Computed values

formula	symmetry	case	method	remark	average volume per atom [A^3/atom]	experiment
Al6NAs5	#146	-	HSE06 hybrid DFT	-	20.0	-
Y3Ga4Se	#166	-	r2SCAN meta-GGA	-	21.6	-
MnNiPdAl	#119	-	r2SCAN meta-GGA	-	13.3	-
C6H4F8N2P4	#2	-	r²SCAN+rVV10	-	13.1	volume = 14.15 Å³/atom (100 K, diffraction)
Zn2GeS4	#121	-	HSE06 hybrid DFT	-	21.7	-
Ba6SbSe4	#63	-	r²SCAN+rVV10	-	39.0	-
SnMoS2Se2	#156	-	r²SCAN+rVV10	-	22.0	-
Au3VSe4	#215	-	r²SCAN+rVV10	-	26.4	-
SrHSeBr	#186	-	revTPSS	-	28.2	-
Rh2CoPtAl4	R-3m	+2% biaxial strain in the (0001) plane	MACE-MPA-0 (machine-learned potential)	-	13.7	-
La5BiSe4	#71	-	r²SCAN+rVV10	-	29.8	-
ordered Ta0.5Nb0.5N	#38	-	r²SCAN+rVV10	doubtful: the pseudopotential, basis or grid may have caused an error	10.7	-
ThTcGaH2	P63/mmc	-	r2SCAN meta-GGA	-	14.0	-
Ti2Ag	#139	-	r²SCAN+SOC	-	17.1	-
delafossite PdCrO2	-	-	r2SCAN meta-GGA	-	11.2	-
CrCo4	I4/m	-	PET-OMat-S (machine-learned potential)	-	10.9	-
SrCa4CdSe6	#12	-	DFT (PBEsol)	-	25.6	-
PtNi4Al5	P4/m	-	EAM (force field)	doubtful: it relaxed to a cell whose proportions differ from the given one's by over 8%	13.7	-
Nd2Zr3N3	#85	-	r2SCAN meta-GGA	-	18.3	-
La6PdGa3	#58	-	r2SCAN meta-GGA	-	29.1	-
ordered Sn0.125Si0.875	#115	-	rSCAN	-	21.7	-
LaY2Cu2	#127	-	r2SCAN meta-GGA	-	24.4	-
Mg2CdN2	#12	-	r²SCAN+rVV10	-	14.4	-
rock-salt ZnS	Fm-3m	-	BEEF-vdW	-	17.0	ZnS (10-layer polytype, P63mc): volume = 19.76 Å³/atom (diffraction)
Fr2Hg3Po2	#12	-	r²SCAN+rVV10	-	41.5	-
FeGa2O4	#74	-	r²SCAN+U	-	10.4	-
CsScBiH	#156	-	r2SCAN meta-GGA	-	35.0	-
Sn(IO3)4	#2	-	r²SCAN+rVV10	-	15.3	volume = 15.65 Å³/atom (296 K, diffraction)
Sc4BBrCl4	#12	-	r2SCAN meta-GGA	-	21.5	-
SrMgAg2Al2	#12	-	HSE06 hybrid DFT	-	22.8	-
LaPt2O4	#88	-	r2SCAN meta-GGA	-	13.2	-
CsTlZnBr4	#11	-	r²SCAN+rVV10	-	33.8	-